Formula & Symmetry & System & Method & Remark & Result & experiment \\
\hline
Ti$_{2}$Mo$_{2}$CN$_{3}$ & P3m1, no. 156 & Nb$_{\mathrm{Ti}}$ (next to 3 C and 3 N), sublattice concentration 1/8 & r²SCAN & - & highest spin moment of any atom 0.422 μB & - \\
Zr$_{2}$FePdSb$_{2}$ & I$\bar{4}$2d, no. 122 & - & r2SCAN with spin–orbit coupling & The undoped crystal's own electrons and holes change the coefficient by 10 μV/K or more up to 10¹⁸ per cm³ at 600 K and up to 10¹⁹ at 900 K, and the second set's often at heavier doping and lower temperature too. Those values, of which some even have their sign reversed, hang on the gap, and on giving electrons and holes the same relaxation time. HSE06 gives these bands a gap of 1.12 eV & S (undoped, 600 K) -143 μV K⁻¹; S (undoped, 900 K) -99 μV K⁻¹ & - \\
HfCrSn$_{2}$ & Pbam, no. 55 & - & r²SCAN & - & crystal density 9.58 g/cc; decomposition energy (negative if stable) 60 meV/atom; cohesive energy E$_{c}$ 4.23 eV atom⁻¹; DOS(E$_{F}$) 0.49 per eV per atom & - \\
Sc$_{7}$Ni$_{2}$S$_{2}$ & Imm2, no. 44 & - & r²SCAN & - & bulk modulus B 88 GPa & - \\
LiMg$_{2}$AlTeSe$_{3}$ & R$\bar{3}$m, no. 166 & - & HSE & - & theoretical minimum direct band gap 2.26 eV & - \\
C$_{2}$H$_{14}$N$_{2}$Nd$_{2}$O$_{16}$S$_{4}$ & P2$_{1}$/c, no. 14 & - & r2SCAN+rVV10 & - & effective hole mass for density of states calculations 11 m_e; valence-band effective DOS at 300 K 9e+20 cm⁻³; energy separation between the two highest valence bands 0.00 eV & - \\
P-3m1 PtSe2(0001) on I4/mmm BaO2(001) & - & - & r2SCAN+rVV10 & this method failed a lab check: work of separation & W$_{sep}$ 0.379 J m-2 & - \\
ScNbRu2 & P4/mmm & - & r²SCAN & - & interband imaginary permittivity ε″ at 3 eV 27; interband imaginary permittivity ε″ at 5 eV 15 & - \\
Ni6GaB2 & Immm & - & r²SCAN & - & color coordinate L* 82; CIE 1976 a* coordinate -2; CIELAB b* 6; chroma (C*$_{ab}$) 7 & - \\
CdAsBr & P21/m & - & r2SCAN+rVV10 & - & distance to the convex hull 85 meV/atom; cohesive energy E$_{c}$ 2.47 eV atom⁻¹; crystal density 5.16 g/cc & - \\
MgMnPd6 & I4mm & - & r²SCAN & - & modulus of elasticity in shear 49 GPa; E 132 GPa & - \\
blue gold (AuIn$_{2}$) & - & - & PBE+D3 & - & second-order elastic constant C$_{33}$ 86.0 GPa; second-order elastic constant C$_{44}$ 21.4 GPa; second-order elastic constant C$_{66}$ 21.4 GPa & - \\
Ga$_{2}$VMoO$_{6}$ & C2/c, no. 15 & - & r2SCAN+U & - & heat of formation -2.1 eV atom⁻¹ & - \\
monoclinic zirconia & - & La$_{\mathrm{Zr}}$-Al$_{\mathrm{Zr}}$ complex & HSE & the host may rearrange around Al_Zr–La_Zr(0); the host may rearrange around Al_Zr(+1); the host may rearrange around La_Zr(+2) & binding energy of the complex for Fermi level at the host's own trapped hole's level (energy released on pairing) 1.41 eV & - \\
Ba$_{2}$SiSe$_{4}$ & P2$_{1}$/m, no. 11 & p-type transport & r2SCAN with spin–orbit coupling & - & Seebeck coefficient S at T = 300 K and doping concentration 1e+18 cm⁻³ 544 μV K⁻¹; Seebeck coefficient S at T = 300 K and doping concentration 1e+19 cm⁻³ 348 μV K⁻¹; Seebeck coefficient S at T = 300 K and doping concentration 1e+20 cm⁻³ 170 μV K⁻¹; Seebeck coefficient S at T = 300 K and doping concentration 1e+21 cm⁻³ 40 μV K⁻¹ & - \\
monoclinic Fe$_{4}$Al$_{13}$ & - & - & HSEsol & - & lattice parameter a 15.408 Å; b-axis lattice constant 8.055 Å; c-axis length 12.350 Å; unit cell parameter beta 107.65 deg & a = 15.495, b = 8.084, c = 12.491 Å (monoclinic, powder XRD, on the paper's own axes) \\
CsYCdSe3 & Cmcm & - & r2SCAN+rVV10 & - & one-dimensional rms displacement of Cs atoms at 298 K 0.155 Å; one-dimensional rms displacement of Y atoms at 298 K 0.105 Å; one-dimensional rms displacement of Cd atoms at 298 K 0.121 Å; one-dimensional rms displacement of Se atoms at 298 K 0.109 Å & - \\
AgCu2 & Fd-3m & neutral Ag-on-Cu antisite, 48-atom cell, Cu-rich & PET-OMat-S (machine-learned potential) & - & formation enthalpy 0.2 eV & - \\
LaCuAu$_{2}$ & C2/c, no. 15 & - & r²SCAN & - & main component V$_{zz}$ of the EFG tensor at La 9.08 ×10²¹ V/m²; η of the EFG at La 0.62; abs(C$_{Q}$) for La 45.2 MHz; max. NQR freq. (La) 9.30 MHz; main component V$_{zz}$ of the EFG tensor at Cu 7.38 ×10²¹ V/m²; η of the EFG at Cu 0.23 & - \\
ZrMo & P4/nmm, no. 129 & - & GGA-PBEsol & doubtful & average electron speed at the Fermi level 3.855 10⁵ m/s & - \\
Sc$_{3}$Ru$_{3}$Ge$_{2}$Si & P$\bar{6}$2m, no. 189 & - & r²SCAN & - & number of 4p electrons per germanium atom in filled states 3.1; occupied Ge 4p band centre relative to E$_{F}$ -3.07 eV; number of 3p electrons per silicon atom in filled states 2.7; occupied Si 3p band centre relative to E$_{F}$ -4.30 eV & - \\
LaAuGa$_{6}$ & P4/mmm, no. 123 & - & r²SCAN & - & phonon contribution to the basal-plane electrical resistivity at 300 K 16.25 uOhm cm; phonon resistivity ρ$_{ph}$ parallel to c at T = 300 K 37.08 uOhm cm; electron-phonon coupling constant λ 0.337; electronic mean free path ℓ at 300 K 12.00 nm & - \\
Na5Li3Br8 & R-3m & - & r²SCAN & - & density of states effective mass for electrons 0.34 m_e; N$_{c}$ at 300 K 5.1e+18 cm⁻³; energy separation to the next conduction band 1.29 eV; m$_{h}$* 2.2 m_e; effective hole mass for density of states calculations 6.6 m_e; valence-band effective DOS at 300 K 4.2e+20 cm⁻³ & - \\
C14H20Cl2N2Na2O7S2 & C2 & - & r2SCAN and r2SCAN+rVV10 & - & frequency of the highest polar LO mode 3689 cm⁻¹ & - \\